Computed values

According to PBEsol, hexagonal zinc telluride (P6$_3$mc) (at 6 GPa) has a minimum optical phonon frequency ω$_{min}$ at the Γ point (imaginary modes negative) of 26.19 1/cm and a lattice contribution to the c-axis thermal conductivity at 300 K of 13.07 W/(m K). In the lab, ZnTe (F-43m) at ambient pressure shows a thermal conductivity of 0.18 W/(cm K) (300 K, lattice part).

According to r2SCAN, cubic CsBaSn$_4$ (F$\bar{4}$3m) has a net spin moment of 0.00 μ_B/atom.

According to PBE+D3(BJ), a freestanding sheet of monoclinic InGa$_3$Se$_4$ (Cm) (1 layer) has a cleaving energy of 0.30 J m-2.

At the PBEsol level, ScTiN (R-3m) (remark: the magnetic order is undecided) shows a largest site-resolved magnetic moment of 0.08 Bohr magnetons, a saturation magnetic polarisation J$_s$ of 0.05 T, a spin polarization ratio at the Fermi energy (absolute value) of 8 % and an E(lowest non-FM order) − E(FM) of 2 meV per magnetic atom.

At the PBEsol level, cubic OsBe$_2$ (Fd$\bar{3}$m) shows a net spin moment of 0.00 μ_B/atom.

According to r2SCAN+rVV10, double perovskite Ba$_2$CdTeO$_6$ has a density ρ of 7.00 g/cm^3, a decomposition energy (negative if stable) of -90 meV/atom and an energy of cohesion of 4.79 eV atom⁻¹.

According to AM05, Ba2CuO2Cl (R-3m) has a computed E$_g$ (direct) of 2.487 eV.

According to PBEsol+DMFT at 600 K, paramagnetic, Cs2LiMoCl6 (Imm2) (double counting: following, kelvin: 600) has a DMFT band gap in the paramagnetic phase of 0.9 eV, a largest dynamically screened local magnetic moment along a single axis in the paramagnetic phase (DMFT) of 2.7 Bohr magnetons and a maximum DMFT instantaneous local moment √⟨m_z²⟩ of 2.93 Bohr magnetons.

According to r2SCAN, LiBe2AlSe4 (Pc) has a net spin moment of 0.00 μ_B/atom.

According to PET-OMAD-S (machine-learned potential), NaCl-type scandium arsenide has a volume of 19.8 Å³ per atom. In the lab, ScAs (Fm-3m) shows a volume of 20.39 Å³/atom (diffraction).

At the r2SCAN level, orthorhombic Mg$_3$Cu$_2$Sn$_3$ (Amm2) shows a net spin moment of 0.00 μ_B/atom.

According to derived from perturbation theory for the dielectric response (r2SCAN), PbGeTe2 (R3m) has a highest principal index of refraction of 5.59 and a ⟨Z*⟩(Pb) of 5.51 e.